With r2SCAN+rVV10, we obtain for a randomly mixed alloy of Ag$_x$Cu$_{1-x}$InSe$_2$ (x = 0.625) [I-42d] a mean nearest neighbour distances (Ag–Se) of 2.63 Å and a mean nearest neighbour distances (Cu–Se) of 2.42 Å.
Calculations on Mn$_3$Fe$_2$O$_8$ (manganese iron oxide) [Pmn2$_1$] with r2SCAN+U yield an effective density of valence states at 300 K of 2e+20 per cm³, a distance to the next valence band of its spin of 0.00 eV and a distance to the valence top of the other spin of 1.50 eV.
Calculations on LaInO3/BaTiO3 on PrScO3(001) with a dielectric-dependent hybrid with spin–orbit coupling (remark: this method failed a lab check: barrier for electrons) yield an electron barrier from the first layer into the second of -1.64 eV.
Calculations on β-calcium metasilicate [P-1] with r2SCAN shifted to the HSE06 gap yield an onset of direct absorption at 1 per μm of 7.23 eV, a theoretical onset above band gap of 0.56 eV, an onset of direct absorption at 10 per μm of 8.18 eV, a direct absorption at 589 nm of 0.00 per μm and an efficiency of an ideal solar cell 0.5 μm thick by direct absorption of 0.0 %.
Calculations on Zr$_5$Sn$_3$N (zirconium tin nitride) [P6$_3$/mcm] with PBEsol with spin–orbit coupling yield a phonon energy below which half of the resistivity at 77 K lies of 13 meV.
Calculations on D019 Fe$_3$Ga with PBEsol yield a density of states within about 0.2 eV of the Fermi level of 0.771 states/eV per atom, a spin polarisation near the Fermi level of 13.19 % and a largest spin moment on one atom of 2.169 μB. In experiments on Fe3Ga (Fm-3m), the ordered moment is 1.7 μB (for Fe).
With r2SCAN with spin–orbit coupling, we obtain for holes in NaBS2 [R-3c] a Seebeck coefficient at 600 K (doping 1e+18 per cm³) of 623 μV/K, a Seebeck coefficient at 600 K (doping 1e+19 per cm³) of 426 μV/K, a Seebeck coefficient at 600 K (doping 1e+20 per cm³) of 239 μV/K and a Seebeck coefficient at 600 K (doping 1e+21 per cm³) of 92 μV/K.
With PBEsol, we obtain for AlScGe$_2$O$_7$ [C2] a transverse speed of sound in a polycrystal of 3.286 km/s and an elastic Debye temperature of 490.4 K.
With r2SCAN, we obtain for ordered CaCd$_{0.5}$Zn$_{0.5}$Se$_2$ [Amm2] an energy of formation of -1.35 eV/atom.
Calculations on valence-band holes in FePS [P2$_1$/c] with r2SCAN with spin–orbit coupling (remark: The undoped crystal's own electrons and holes change the coefficient by 10 μV/K or more up to 10¹⁹ per cm³ at 600 K and up to 10²⁰ at 900 K, and the second set's often at heavier doping and lower temperature too. Those values, of which some even have their sign reversed, hang on the gap, and on giving electrons and holes the same relaxation time. r2SCAN usually makes a gap too narrow) yield a Seebeck coefficient at 900 K (doping 1e+18 per cm³) of -51 μV/K, a Seebeck coefficient at 900 K (doping 1e+19 per cm³) of 84 μV/K, a Seebeck coefficient at 900 K (doping 1e+20 per cm³) of 407 μV/K and a Seebeck coefficient at 900 K (doping 1e+21 per cm³) of 248 μV/K.
Calculations on La$_4$SiSbSe$_2$ [P2/m] with r2SCAN+rVV10 yield a bulk modulus of 64 GPa.
Calculations on La$_3$PdSi$_2$ (lanthanum palladium silicide) [Pnma] with r2SCAN yield a bulk modulus of 56 GPa.
With r2SCAN, we obtain for KCr$_3$S$_5$ (potassium chromium sulfide) [C2/m] (300 K) a cubic forces at classical thermal displacements percent of harmonic of 16, a four phonon percent of heat carrying phonons scattering of 13 and a tunnelling percent of conductivity of 4.
With r2SCAN, we obtain for Cu3Au-type Ni$_3$In a density of states within about 0.4 eV of the Fermi level of 0.741 states/eV per atom, a spin polarisation near the Fermi level of -52.22 % and a largest spin moment on one atom of 0.338 μB.
Calculations on holes in Sr4SbNTe [Cmcm] with HSE06 with spin–orbit coupling yield a Seebeck coefficient at 300 K (doping 1e+18 per cm³) of 425 μV/K, a Seebeck coefficient at 300 K (doping 1e+19 per cm³) of 239 μV/K, a Seebeck coefficient at 300 K (doping 1e+20 per cm³) of 97 μV/K and a Seebeck coefficient at 300 K (doping 1e+21 per cm³) of 36 μV/K.
Calculations on RbAg2SbSe4 [I-42m] with r2SCAN yield a r2SCAN gap without the coupling of 0.19 eV.
Calculations on RbMgAlS$_3$ (rubidium magnesium aluminum sulfide) [Cmcm] with HSE06 yield a theoretical band gap of 4.07 eV.
With r2SCAN, we obtain for Sr2Pd3Sb [R-3m] a nearest neighbours (Pd–Sb) of 2.80 Å and a nearest neighbours (Sr–Pd) of 3.27 Å.
With r2SCAN with HSE06 band edges, we obtain for interstitial Co in wurtzite AlN [P63mc] (remark: further charges may be stable) a zero phonon line (hole capture at charge 0) of 4.16 eV, a relaxation energy (hole capture at charge 0) of 1.30 eV, a mean phonon energy (hole capture at charge 0) of 59 meV, a lower bound on the Huang Rhys factor (hole capture at charge 0) of 22.1, a classical barrier to nonradiative capture (hole capture at charge 0) of 1.58 eV and an emission peak if radiative (hole capture at charge 0) of 2.86 eV.
With r2SCAN+rVV10, we obtain for beryllium telluride [R-3m] an electron density of states mass of 2.4 m_e, an effective density of conduction states at 300 K of 9.6e+19 per cm³, a distance to the next conduction band of 0.51 eV, a hole mass of 0.63 m_e, a hole density of states mass of 1.5 m_e and an effective density of valence states at 300 K of 4.4e+19 per cm³.
With r2SCAN+rVV10, we obtain for PdZrTe$_2$ (palladium zirconium telluride) [P2$_1$/c] a field gradient Vzz (Pd) of 6.86 ×10²¹ V/m², a field gradient's asymmetry (Pd) of 0.26, a quadrupole coupling size (Pd) of 109 MHz, a highest NQR line (Pd) of 32.4 MHz, a field gradient Vzz (Zr) of 7.60 ×10²¹ V/m² and a field gradient's asymmetry (Zr) of 0.84.
With r2SCAN, we obtain for lithium oxalate [P2$_1$/c] a rms displacement at 298 K (O, a) of 0.148 Å, a rms displacement at 298 K (O, b) of 0.116 Å and a rms displacement at 298 K (O, c) of 0.113 Å.
With r2SCAN, we obtain for a random alloy of Mn0.25Rh0.75Sn2 [I4/mcm] a mean sizes of spin moments in atomic spheres (Rh) of 0.05 μB and a mean sizes of spin moments in atomic spheres (Mn) of 3.58 μB.
Calculations on intermetallic Mn$_2$Al$_3$ [P4$_1$32] with r2SCAN yield an energy of formation of -0.20 eV/atom. In the lab, Mn2Al3 (phase not stated) shows a formation enthalpy of -15.3 kcal/mol (298 K).
With PBEsol, we obtain for Mg$_4$ZnCdO$_6$ (magnesium zinc cadmium oxide) [Pm] a static permittivity of 14.7.
With r2SCAN, we obtain for the (100) surface plane of intermetallic Y$_2$Al [Pnma] (outermost layer Y, subsurface Y) a work function of 2.56 eV.
Calculations on Li5Mn6O12 [P1] with PBEsol+DMFT at 600 K with no U on the anions, paramagnetic, at long wavelengths yield a long-wave refractive index by DMFT of 2.226.
With r2SCAN, we obtain for intermetallic La$_2$Ir$_3$Ga$_5$ [Ibam] a mean interband ε2 from 800 to 2500 nm of 31.
With r2SCAN+rVV10, we obtain for the (311) surface plane of Au$_3$TiTe$_4$ (gold titanium telluride) [P-43m] a surface energy of 0.53 J/m2.
With r2SCAN+D3(BJ), we obtain for MgVBr4 [P2/m] a lattice constant a of 6.216 Å, a lattice constant b of 3.812 Å, a lattice constant c of 6.572 Å, a density of 4.211 g/cm³, a mean distance to the nearest neighbour of 2.642 Å and a mean distance from Br to its 3 nearest neighbours of 2.651 Å.
With r2SCAN+rVV10 shifted to the HSE06 gap, we obtain for BaMnBiF (barium manganese bismuth fluoride) [P4/nmm] a refractive index at long wavelengths of 2.86, an electronic permittivity of 8.19, a refractive index at 589 nm of 3.32, a birefringence at long wavelengths of 0.274, a birefringence at 589 nm of 0.258 and an onset of direct absorption at 1 per μm of 1.44 eV.
With r2SCAN, we obtain for ordered CuGaSe$_{0.5}$Te$_{1.5}$ [C2] a volume of 25.9 Å³/atom.